Simulation summary

With r2SCAN, we obtain for Zr3Cu2AuAl3 (P-62m) a density of states at the Fermi level with spin-orbit coupling of 0.31 per eV per atom.
Calculations on Y2ScMg (Imm2) with r2SCAN yield a minimum scandium–magnesium bond distance d_min of 3.07 Å and a minimum yttrium–magnesium bond distance d_min of 3.27 Å.
With r2SCAN, we obtain for LaPd2ZnAl (P4/nmm) a modulus of rigidity (G) of 16.7 GPa, a Young modulus of 47.5 GPa, a Poisson's ratio ν of 0.42, a crystal density of 7.53 g/cm³, a K of 99.2 GPa and a universal anisotropy index A^U of 1.0.
With r²SCAN+rVV10, we obtain for Li2PbCdBr6 (R3) a ⟨V_Bader⟩(Li) of 3.9 Å³, a ⟨V_Bader⟩(Pb) of 25.3 Å³, a ⟨V_Bader⟩(Cd) of 17.5 Å³ and a ⟨V_Bader⟩(Br) of 36.9 Å³.
With an estimate of Ce³⁺'s light (r²SCAN+U ΔSCF and a learned potential's force constants, scaled to measurement), we obtain for CaAl2O4 (P21/m) an est. Ce(III) 5d-to-4f transition energy in emission of 3.04 eV.
With r²SCAN+rVV10 with HSE06 band edges, we obtain for Pnma Ca2GeO4(100) on P42/mnm TiO2(101) a valence band discontinuity ΔE_v (positive if higher in Ca2GeO4) of -0.759 eV and a conduction band discontinuity ΔE_c (positive if higher in Ca2GeO4) of 1.32 eV.
Calculations on RhAs3 (Im-3) with r²SCAN + SOC (remark: The undoped crystal's own electrons and holes change the coefficient by 10 μV/K or more up to 10¹⁸ per cm³ at 300 K, up to 10¹⁹ at 600 K and up to 10¹⁹ at 900 K, and the second set's often at heavier doping and lower temperature too. Those values hang on the gap, and on giving electrons and holes the same relaxation time. r2SCAN can close a real gap. HSE06 gives these bands a gap of 0.04 eV) yield an undoped thermopower S at 300 K with relaxation time inversely proportional to the DOS of 61 μV/K, an undoped thermopower S at 600 K with relaxation time inversely proportional to the DOS of 45 μV/K and an undoped thermopower S at 900 K with relaxation time inversely proportional to the DOS of 41 μV/K.
With LDA, we obtain for NbSn2S6 (C2/m) (uniaxial strain ε = -3% along [001]) an average DOS within approximately ±0.2 eV of the Fermi level of 0.239 states/eV per atom.
Calculations on NiSeO3 (C2/m) with r²SCAN+U+rVV10 yield an interlayer distance in the bulk crystal of 5.67 Å and a minimum interatomic separation between neighbouring layers of 3.20 Å.
With r2SCAN, we obtain for YZn3Si (I4mm) an electrical resistivity at 300 K of 14.0 uOhm cm.
With PBEsol, we obtain for Ga4PBiSb2 (R3m) an average DOS within approximately ±0.2 eV of the Fermi level of 0.082 states/eV per atom.
With CHGNet 0.3.0 (machine-learned potential), we obtain for Ba2GeO4 (I4/mmm) a volume of 15.5 Å3/atom.